Formula	Symmetry	Case	Method	Remark	Result	lab value
BrCs2H	No. 160	-	r²SCAN+rVV10	-	hole eff. mass (ab plane) 16 m₀; c-axis hole effective mass 20 m₀	-
BeCd3SeTe3	Amm2	-	DFT-r2SCAN	-	mh* (harmonic average over directions) 0.259 m₀; highest Gamma-point phonon wavenumber of the calculated cell 428.9 1/cm	-
cubic O3SrTi	-	+1.12% shear strain between [110] and [001]	DFT-r2SCAN	without LO-TO splitting	highest phonon wavenumber at q = 0 (without LO–TO splitting) 540 1/cm	unstrained O3SrTi (cubic perovskite, Pm-3m): highest zone-centre phonon = 546.1 cm⁻¹ (single crystal, 300 K, FTIR reflectivity)
Cs2LiAlCl6 (cesium lithium aluminum chloride)	No. 225	+0.75% biaxial strain in the (111) plane	DFT-PBEsol	-	total energy per atom referenced to zero strain 0.477 meV atom⁻¹; direction-averaged in-plane stress σip (positive for tension) 0.403 GPa	-
RbCoVSe3 (rubidium cobalt vanadium selenide)	No. 11	-	DFT-r2SCAN	-	Weiss constant θ -743 K; energy span of the magnon dispersion 276 meV	-
CaFeOS	No. 186	-	DFT-HSE06	-	calculated min. direct gap 3.00 eV	-
C21H16Cl2O	No. 2	-	r²SCAN+rVV10	-	average QTAIM charge of C 0.03 e; average QTAIM charge of H 0.06 e; average QTAIM charge of O -1.20 e; average QTAIM charge of Cl -0.25 e	-
Mg-Fe-Pd-Pt compound MgFePdPt	No. 25	-	TM	doubtful: it includes the strain energy of another functional's geometry	total energy with respect to the Pmmm-ordered phase -2.033 meV atom⁻¹	-
Ba2BiCa2OSb	No. 107	-	r²SCAN and r²SCAN+rVV10	-	ε∞ 8.45; ε_ionic 12.1; optical refractive index 2.91; optical anisotropy Δn 0.315; sub-bandgap reflectance 0.238; αe 36.3 Å³ per formula unit	-
CuGaGeS4	No. 82	-	DFT-r2SCAN	-	mean Cu on-site force constant 65 N/m; mean Ga on-site force constant 180 N/m; mean Ge on-site force constant 245 N/m; mean S on-site force constant 156 N/m	-
SnPtS4 (tin platinum sulfide)	No. 13	-	LAK	doubtful: it includes the strain energy of another functional's geometry	formation energy from the elements -0.51 eV per atom	-
Mg2NbIr5B2	P4/mbm	-	DFT-r2SCAN	-	average QTAIM charge of Mg 1.67 e; average QTAIM charge of Nb 1.46 e; average QTAIM charge of Ir -1.00 e; average QTAIM charge of B 0.11 e	-